Computed values

| crystal | space group | case | functional | remark | result | lab value |
|---|---|---|---|---|---|---|
| C₆H₁₅N₃O₁₀P₂ | #4 | - | r2SCAN+rVV10 | - | formation energy -0.9 eV atom⁻¹ | - |
| CuSnSb₂ | #122 | - | r2SCAN+rVV10 | - | calculated energy band gap 0.0 eV | - |
| InSbSe | #8 | - | r2SCAN+rVV10 | - | E_hull 29 meV/atom; E_coh per atom 3.12 eV atom⁻¹; mass density 5.21 g/cm^3; heat of formation with spin-orbit effects included -0.406 eV atom⁻¹ | - |
| SrW₂Si₂C | #123 | - | r2SCAN | - | product of resistivity and electron mean free path along the least favourable axis 38.3 ×10⁻¹⁶ Ω m² | - |
| Gd2Ti4O11 | C2/c | at 300 K | r2SCAN | - | Λ_median of heat-carrying phonons 30 nm; median phonon group velocity (heat-carrying modes) 3.1 km s⁻¹; thermal-conductivity-weighted median phonon lifetime 10 ps | - |
| amorphous Al₂HfO₅ | - | S_{O} defect | HSE06 | this method failed its lab check; a learned potential made the glass; the carrier often lies away from the defect | σ of ε(0/-1) − E_VBM over sites 0.29 eV | - |
| La3ScGe3 | P-62m | - | r2SCAN | - | formation energy -0.7 eV atom⁻¹ | - |
| SiGe(110) (F4̄3m)/CuInS₂(110) (I4̄2d) | - | - | r2SCAN+rVV10 | not checked against measurements | valence band discontinuity ΔEv (positive if higher in SiGe) 0.52 eV; conduction band discontinuity ΔEc (positive if higher in SiGe) 0.85 eV | - |
| BaCa₂RuO₅ | #71 | - | r2SCAN | - | shortest Ru–O bond length 1.94 Å; shortest Ca–O bond length 2.30 Å; shortest Ba–O bond length 2.88 Å | - |
| NaPaOS2 | Cmcm | - | r2SCAN shifted to the HSE06 gap | - | calculated absorption threshold measured from the band-gap energy 0.00 eV; direct absorption onset at α = 10 μm⁻¹ 2.35 eV; maximum theoretical PV efficiency for a 0.5-micrometer-thick absorber (direct absorption only) 23.9 % | - |
| ordered W₀.₅Mo₀.₅Pt | #47 | - | PET-OMat-S (machine-learned potential) | without LO-TO splitting | maximum zone-center phonon frequency (no LO-TO splitting) 189 cm-1 | - |
| BaSn | #63 | - | the RPA on formation and cohesion (on r2SCAN's orbitals) | - | atomisation energy per atom within the random phase approximation (RPA) 3.38 eV atom⁻¹ | - |
| GaAl2SnSe6 | C2/c | - | r2SCAN+rVV10 | - | calculated energy band gap 0.1 eV | - |
| Sr2HfIrO6 | Fm-3m | - | r2SCAN | - | 4d-projected local density of states at the Fermi level per eV per strontium atom 0.043; 5d-projected local density of states at the Fermi level per eV per hafnium atom 0.030; 5d-projected local density of states at the Fermi level per eV per iridium atom 1.79; 2p-projected local density of states at the Fermi level per eV per oxygen atom 0.18 | - |
| CsLiGeF₆ | #149 | -3% equibiaxial strain in (0001) | BEEF-vdW | - | volume 17 Å³ per atom | - |
| Pd₃Pt₄Zn₂ | #12 | - | r2SCAN | - | calculated band gap in the presence of spin-orbit coupling 0.00 eV | - |
| Fr₈AmO₆ | #148 | - | r2SCAN+rVV10 | - | Bader partial charge averaged over Fr sites 0.73 e; Bader partial charge averaged over Am sites 2.27 e; Bader partial charge averaged over O sites -1.35 e | - |
| K₃VO₄ | #121 | - | r2SCAN | - | volume 19 Å³ per atom | volume = 17.82 Å³/atom (diffraction) |
| TaB₂(0001) (P6/mmm)/Nb₄AlC₃(0001) (P6₃/mmc) | - | - | r2SCAN+rVV10 | - | work per unit area to separate the interface into two free surfaces 5.86 J m⁻²; shortest interatomic distance across the interface 3.04 Å; contact potential difference 0.30 eV | - |
| MoWIrCu | #22 | - | HISS | - | D(E) averaged from about 0.4 eV below to about 0.4 eV above EF 0.607 states/eV per atom; maximum zone-centre phonon frequency ω_max of the modelled cell 248.6 cm-1; ΔH_mix relative to W₂IrCu (I4/mmm) and Mo₂IrCu (I4/mmm) -13.11 meV/atom | - |
| Sr₃Ta₂VO₉ | #164 | - | r2SCAN+U | - | separation of the two highest valence bands in the VBM spin channel 0.10 eV | - |
| RhSi/BeTe(001) | - | - | r2SCAN with HSE06 band edges | this method failed a lab check: a barrier's change between two contacts on one III–V crystal; this method failed a lab check: a barrier's change between two nitrides or other such compounds on Si or Ge | Schottky barrier height for electrons 2.17 eV; Schottky barrier height for holes 0.236 eV | - |
| Cs2Sr3Br8 | C2/m | - | r2SCAN+rVV10 | - | mh* (∥ b) 4.0 m_0; hole effective mass at 4 degrees from the crystallographic c direction 12 m_0 | - |
| Pu₃Br₇F | #8 | - | r2SCAN+rVV10 | - | 2p orbital population per F atom (occupied states) 5.5; occupied F 2p band center relative to the Fermi level -7.86 eV | - |